TmAu(110) [Pm-3m] deposited on ZrO$_2$(001) [P4$_2$/nmc] was studied in r2SCAN+rVV10 (remark: this method failed a lab check: work of separation), where its work of separation equals 1.79 J/m². Within HSE06 + SOC, Cu2HgSiS4 (I-42m) is found to have a undoped Seebeck coefficient (a, 900 K) of -569 μV/K and a undoped Seebeck coefficient (c, 900 K) of -417 μV/K. Within r2SCAN+U, NaGd2WO6 (C2/m) is found to have a hole mass (at 4° from a) of 13 m_e and a hole mass (along b) of 14 m_e. Within r²SCAN, the (0 0 1) surface plane of PtS$_3$Se$_2$Y$_6$ (C2/m, no. 12) (top layer Y, then Se and, on the other side, top layer S, then Y and Se) is found to have a mean surface energy of 1.12 J/m² and a mean tensile surface stress averaged over directions of 0.3 N/m. Within r2SCAN+rVV10, Sc5Pb3 (P63/mcm) is found to have a formation energy of -0.61 eV per atom. Experimentally, it has a formation enthalpy of -490.4 kJ/mol (high-temperature direct synthesis calorimetry). TaO$_2$(110) [P4$_2$/mnm] deposited on BiSe$_2$(10-1) [C2/m] was studied in r2SCAN+rVV10, where its shortest distance across equals 2.24 Å. MnO$_7$P$_2$ (P2$_1$, no. 4) (at 300 kelvin) was studied in r2SCAN+U, where its lattice thermal conductivity (a) equals 6.9 W/(m K), its lattice thermal conductivity (b) equals 3.9 W/(m K) and its lattice thermal conductivity (c) equals 5.6 W/(m K). The (20-21) surface plane of Au$_5$Ba (P6/mmm, no. 191) was studied in r²SCAN, where its surface energy equals 0.71 J/m². Within r²SCAN, Nb on Sn's site next to a vacancy of O in rutile SnO2 (P42/mnm) is found to have a binding energy (positive if they attract) (Nb_Sn(+1) + v_O(+2) → Nb_Sn–v_O(+3)) of -0.58 eV and a binding energy (positive if they attract) (Nb_Sn(+1) + v_O(0) → Nb_Sn–v_O(+1)) of -0.29 eV. Bi$_2$SZr$_8$ (C2/m, no. 12) was studied in r²SCAN, where its permittivity at 633 nm (ε1) equals 3.5 and its permittivity at 633 nm (ε2) equals 21. CdCu$_2$GeTe$_4$ (I-42m, no. 121) was studied in r2SCAN+rVV10, where its net magnetic moment equals 0.00 μB per atom. Cs$_3$KO$_6$ (R-3c, no. 167) was studied in r²SCAN, where its nearest neighbours (O–O) equals 1.38 Å, its nearest neighbours (K–O) equals 2.79 Å and its nearest neighbours (Cs–O) equals 2.88 Å. BaCu2S2 (I4/mmm) was studied in r2SCAN + SOC (remark: The undoped crystal's own electrons and holes change the coefficient by 10 μV/K or more up to 10¹⁸ per cm³ at 600 K and up to 10¹⁹ at 900 K, and the second set's often at heavier doping and lower temperature too. Those values, of which some even have their sign reversed, hang on the gap, and on giving electrons and holes the same relaxation time. r2SCAN usually makes a gap too narrow. HSE06 gives these bands a gap of 1.45 eV), where its undoped conductivity over relaxation time (600 K) equals 0.010 ×10¹⁸ per Ω m s and its undoped conductivity over relaxation time (900 K) equals 0.19 ×10¹⁸ per Ω m s. MoO$_5$P (Fdd2, no. 43) was studied in r2SCAN+U, where its net magnetic moment equals 0.00 μB per atom. BrO$_4$Y$_3$ (Cmcm, no. 63) was studied in r²SCAN, where its static dielectric constant equals 13.0. Within r²SCAN, Li2Ag3OsO6 (C2/m) is found to have an electron mass (at 2° from the normal to the ab plane) of 0.50 m_e, an electron mass (at 2° from a) of 1.4 m_e and an electron mass (along b) of 2.0 m_e. Mg$_7$N$_6$Si (Ibam, no. 72) was studied in r²SCAN, where its formation energy equals -0.97 eV per atom. Within r²SCAN, Ba$_3$O$_6$Sc$_2$ (I4/mmm, no. 139) is found to have a percent change of axes for 1 percent of volume (a) of 0.31 and a percent change of axes for 1 percent of volume (c) of 0.39. AgAu$_2$Cu (P4/mmm, no. 123) was studied in r²SCAN, where its states at Fermi level with spin-orbit coupling equals 0.28 per eV per atom. CrP$_2$RbS$_3$Se$_4$ (C2, no. 5) was studied in r2SCAN+rVV10 shifted to the HSE06 gap, where its refractive index at 589 nm (nearly perpendicular to the ab plane) equals 2.46, its refractive index at 589 nm (along b) equals 2.69 and its refractive index at 589 nm (at 3° from a) equals 2.70. H in an interstitial position ($\mathrm{H_{i}}$) in Au$_2$BaO$_4$ (I4$_1$/a, no. 88) was studied in r2SCAN with HSE06 band edges (remark: further charges may be stable), where its zero phonon line (hole capture at charge -1) equals 2.00 eV, its relaxation energy (hole capture at charge -1) equals 0.42 eV, its emission peak if radiative (hole capture at charge -1) equals 1.58 eV and its emission width at 300 K (hole capture at charge -1) equals 0.53 eV. Within r²SCAN, a neutral Ga antisite on the Hf site ($\mathrm{Ga_{Hf}}$) (4-fold site) in Ga$_2$Hf$_6$Zn (P-62m, no. 189) (27-site supercell) is found to have a mean outward shift of the defect site's first shell of neighbours of -0.063 Å and a largest shift of a host atom of 0.178 Å. Within r²SCAN, Lu$_6$Ni$_2$Sn (Immm, no. 71) is found to have a unscreened plasma energy of free electrons of 1.53 eV, a least unscreened plasma energy over polarisations of 1.42 eV, a lowest plasmon of 14.12 eV, a plasmonic quality −ε1/ε2 at 633 nm of 0.07, a sunlight absorbed by an opaque piece of 43 % and a daylight through a 10 nm film of 27 %. A neutral Pt vacancy in Pt3Al (I4/mcm) (site 8h at 0.21 0.71 0, Pt-rich) was studied in r²SCAN, where its unrelaxed formation energy equals 1.81 eV and its change of net moment equals 0.0 μB. Within r2SCAN shifted to the HSE06 gap, F$_2$Li$_5$PSe$_4$ (Amm2, no. 38) is found to have a computed onset above band gap of 0.55 eV, an onset of direct absorption at 10 per μm of 3.41 eV, a direct absorption at 589 nm of 0.00 per μm and an efficiency of an ideal solar cell 0.5 μm thick by direct absorption of 7.4 %. Within r2SCAN0, an Al substitutional on Pb ($\mathrm{Al_{Pb}}$) (site 2 of 2) in O$_6$Pb$_2$SnTi (R3, no. 146) (1 out of 8) is found to have a computed widest gap near the Fermi level of 3.217 eV, a computed gap between filled and empty levels of 1.110 eV, a net spin moment of the cell of 1 μB and a largest spin moment on one atom of 0.242 μB. Conduction-band electrons in OSb$_2$Se$_2$ (C2/m, no. 12) was studied in HSE06 + SOC, where its highest power factor over relaxation time (300 K) equals 17 ×10¹⁰ W/(m K² s), its highest power factor over relaxation time (600 K) equals 32 ×10¹⁰ W/(m K² s) and its highest power factor over relaxation time (900 K) equals 43 ×10¹⁰ W/(m K² s). Fm-3m NaCl(100) on I4/mmm Sm2O2Te(102) was studied in r2SCAN+rVV10, where its work of separation equals 0.705 J/m², its shortest distance across equals 2.33 Å and its interface dipole equals -0.466 eV. Fe$_2$Se$_3$V (P2$_1$/m, no. 11) was studied in r2SCAN+rVV10, where its barrier to sliding equals 2.90 meV/Å² and its barrier to sliding, at the harder gap if there are two equals 2.90 meV/Å². Within r2SCAN+U, F$_2$Li$_2$O$_2$V (Cm, no. 8) is found to have an energy above hull of 31 meV/atom and a density of 3.25 g/cm³. Rh4Zn2SnSi (P4/mmm) was studied in r²SCAN, where its states at the Fermi level equals 0.27 per eV per atom. In2Ga2AlSb5 (I-4m2) was studied in HSE06, where its computed smallest direct gap equals 0.722 eV.